Computed values

Crystal, Space group, Case, Theory, Remark, Result, experimental value
TlAsO4, I-4, -, HSE06, -, calculated energy band gap 3.55 eV, -
3R-MoSSe, -, "isolated sheet, 1 ML", PET-OMAD-S+D3(BJ) (machine-learned potential), -, cleaving energy 0.90 J/m2, -
SrZn₂Al₂, "I4/mmm, tetragonal", -, r²SCAN+rVV10, -, fraction of incident solar radiation absorbed by a flat surface 38 %; negative of the ratio of the real to the imaginary part of the permittivity at 300 nm 0.86, -
LiNO3·3H2O, Cmcm, -, r²SCAN+D4, -, E_form -1.06 eV/atom, formation enthalpy = -1375 kJ/mol for LiNO3(H2O)3 (298 K)
rock salt calcium selenide, -, -, WC, -, calculated energy band gap 1.88 eV, "band gap = 3.85 eV (NaCl structure, 2 K, indirect, X-Gamma)"
CrP₂ (chromium diphosphide), "Cmc2₁, orthorhombic", spin polarization neglected, PBE, -, bulk modulus B 166 GPa, -
Y2PdPt5, P4/mmm, -, PBE, -, V/N 17.5 Å³/atom, -
Ag2CuO2, Immm, -, HSE06, -, calculated energy band gap 0.63 eV, -
NaLuW₂O₈ (sodium lutetium tungstate), "I-4, tetragonal", -, HSE06, -, calculated energy band gap 5.26 eV, -
wurtzite aluminum nitride, -, +1% uniaxial strain parallel to [11-20], PBEsol, without LO-TO splitting, highest-frequency Γ mode without LO–TO splitting 713 cm^-1, "AlN (F-43m): highest zone-centre phonon = 646 cm⁻¹ (film, infrared spectroscopic ellipsometry)"
BaLaPt₂Sb₂, "P-3m1, trigonal", -, r2SCAN, -, resistivity ρ at 300 K 31.6 μΩ·cm, -
Ga₂TeSe₂, "Cc, monoclinic", -, "r²SCAN+rVV10 with independent particles and r²SCAN+rVV10's gap, where absorption reaches 1 per μm", "by direct transitions alone, 0.18 eV above the indirect gap", optical absorption edge taken at α = 1 μm⁻¹ 1.73 eV, -
Bi₂WBr₂, "I4/mmm, tetragonal", -, PBE, -, calculated energy band gap 0.00 eV, -
ReIr₃, "P6₃/mmc, hexagonal", -, PBE, -, ρ 21.79 g/cm^3; E_compound − E_competing phases -41 meV/atom; cohesive energy Ec 7.60 eV/atom; Fermi-level density of states 0.92 per eV per atom, -
HfAuSi, "Pnma, orthorhombic", -, PBEsol, -, ρ 13.37 g/cm^3; Fermi-level density of states 0.42 per eV per atom, -
Bi₂MgS₄, "R-3m, rhombohedral", -, HSE06+D3, -, net spin moment 0.00 μB/atom, -
CdCr₂Al₂O₇, "C2/c, monoclinic", -, PBE+U, -, maximum local spin moment 2.930 Bohr magnetons, -
Al₂B₃N₅, "C2, monoclinic", (001)-plane biaxial strain: +1.5%, PET-OMAD-S (machine-learned potential), -, total energy per atom referenced to zero strain 5.861 meV/atom; ⟨σ∥⟩ (tension positive) 8.186 GPa, -
ZnSeO₄ (zinc selenate), "I-4, tetragonal", -, r2SCAN, -, V/N 16.7 Å³/atom, -
NaCdAs, Pnma, -, HSE06, -, E_form -0.45 eV/atom, -
Na2TiSi2O7·2H2O, C2, -, r2SCAN, -, ρ 2.65 g/cm^3; E_compound − E_competing phases 17 meV/atom; cohesive energy Ec 5.11 eV/atom, -
nickeline (nickel arsenide), -, "+2% (11-20) biaxial strain, out-of-plane dimension fixed", PET-OMat-S (machine-learned potential), -, total energy per atom referenced to zero strain 9.510 meV/atom; ⟨σ∥⟩ (tension positive) 4.991 GPa, -
SrPbV₂O₆, "I4mm, tetragonal", -, r²SCAN+U, -, ρ 6.36 g/cm^3; E_compound − E_competing phases 56 meV/atom, -
NbO₂Br₂, "P-1, triclinic", temperature: 300, Boltzmann equation in r²SCAN+rVV10, -, "κl,avg (300 K, phonon BTE, r2SCAN) 2.10 W m⁻¹ K⁻¹; r2SCAN+vdW average phonon linewidth-to-frequency ratio at 300 K 5.1 %; coherence fraction κC/(κP + κC) at 300 K from r2SCAN BTE calculations 10 %", -